| Compound | Symmetry | System | Theory | Remark | Result | measured |
|---|---|---|---|---|---|---|
| tetragonal Y2Pd3CuGe4 | #115 | - | r2SCAN meta-GGA | - | per-atom electron population of the occupied Y(4d) states 2.0; normalized first moment of the occupied Y 4d projected density of states about EF -2.43 eV; per-atom electron population of the occupied Pd(4d) states 9.2; normalized first moment of the occupied Pd 4d projected density of states about EF -3.89 eV; per-atom electron population of the occupied Cu(3d) states 9.7; normalized first moment of the occupied Cu 3d projected density of states about EF -3.22 eV | - |
| BaCa(BO3)F | Cm | holes | HSE06 + spin-orbit coupling | - | thermoelectric power at 900 K and a carrier density of 1e+18 cm⁻³ 734 μV K⁻¹; thermoelectric power at 900 K and a carrier density of 1e+19 cm⁻³ 536 μV K⁻¹; thermoelectric power at 900 K and a carrier density of 1e+20 cm⁻³ 337 μV K⁻¹; thermoelectric power at 900 K and a carrier density of 1e+21 cm⁻³ 129 μV K⁻¹ | - |
| monoclinic La2Ni2Te5 | #5 | - | r2SCAN+rVV10 | the magnetic order is undecided | net spin moment 0.01 Bohr magnetons per atom | - |
| orthorhombic LaScO3 | Pnma | Se substituting for O (4-fold site), 1 in 24 | optB86b-vdW | - | calculated largest gap near EF 3.549 eV; calculated HOMO-LUMO gap 3.549 eV | undoped LaScO3 (Pnma): band gap 6.0 eV (onset of optical conductivity) |
| monoclinic ordered SrAg3In0.5Ga0.5 | #12 | - | r2SCAN meta-GGA | - | hyperbolic window width 0.00 eV; mean imaginary part of the interband dielectric function from 800 to 2500 nm 48 | - |
| cubic TbHg (100)/orthorhombic BiInO3 (110) Schottky contact | - | - | r2SCAN+rVV10 with HSE06 band edges | this method failed a lab check: a barrier's change between two metals on one substrate; 4f levels left out | n-type barrier height 1.60 eV; p-type barrier height 2.24 eV | - |
| orthorhombic Ba2CaWN4 | #70 | free holes | HSE06 + spin-orbit coupling | - | thermoelectric power at 600 K and a carrier density of 1e+18 cm⁻³ 678 μV K⁻¹; thermoelectric power at 600 K and a carrier density of 1e+19 cm⁻³ 480 μV K⁻¹; thermoelectric power at 600 K and a carrier density of 1e+20 cm⁻³ 284 μV K⁻¹; thermoelectric power at 600 K and a carrier density of 1e+21 cm⁻³ 100 μV K⁻¹ | - |
| C8H11N4NaO8 | P-1 | - | r2SCAN+rVV10 | - | Bader volume averaged over Na sites 8.3 Å³; Bader volume averaged over C sites 6.3 Å³; Bader volume averaged over O sites 17.9 Å³; Bader volume averaged over N sites 12.8 Å³; Bader volume averaged over H sites 3.1 Å³ | - |
| monoclinic CuAg2C3N3S3 | #8 | +3.6% equibiaxial strain in (001) | r2SCAN+D3(BJ)-ATM | - | orientationally averaged electronic relative permittivity εr,∞ 3.585; isotropically averaged refractive index n(λ → ∞) 1.893 | - |
| Sr2ZnAs2 | Cmc21 | - | r2SCAN + spin-orbit coupling | The undoped crystal's own electrons and holes change the coefficient by 10 μV/K or more up to 10¹⁸ per cm³ at 900 K, and the second set's often at heavier doping and lower temperature too. Those values hang on the gap, and on giving electrons and holes the same relaxation time. r2SCAN usually makes a gap too narrow. HSE06 gives these bands a gap of 1.12 eV | intrinsic electrical conductivity divided by the relaxation time at 600 K 0.00064 ×10¹⁸ per Ω m s; intrinsic electrical conductivity divided by the relaxation time at 900 K 0.019 ×10¹⁸ per Ω m s | - |
| tetragonal PuNTe | #129 | +3% equibiaxial strain in (001) | DFT-LDA | - | calculated VBM–CBM gap 0.00 eV | - |
| Na2CeAu2Se4 | C2/m | - | HSE06 hybrid DFT | - | calculated VBM–CBM gap 0.00 eV | - |
| MgAu2ZnAl | P3m1 | - | GGA-PBEsol | - | volume per atom 17.8 Å^3/atom | - |
| orthorhombic Rb2CuVS4 | #70 | - | vdW-DF2 | - | E_form -1.21 eV/atom | - |
| trigonal BaGe4O9 | #150 | 600 K | r2SCAN meta-GGA | - | median phonon mean free path for heat conduction 10 nm; median speed of heat-carrying phonons 2.3 km/s; median τ of heat-carrying phonons 4.0 ps | - |
| GeI3Cl | Pmn21 | - | r2SCAN+rVV10 | - | E_form -0.48 eV/atom | - |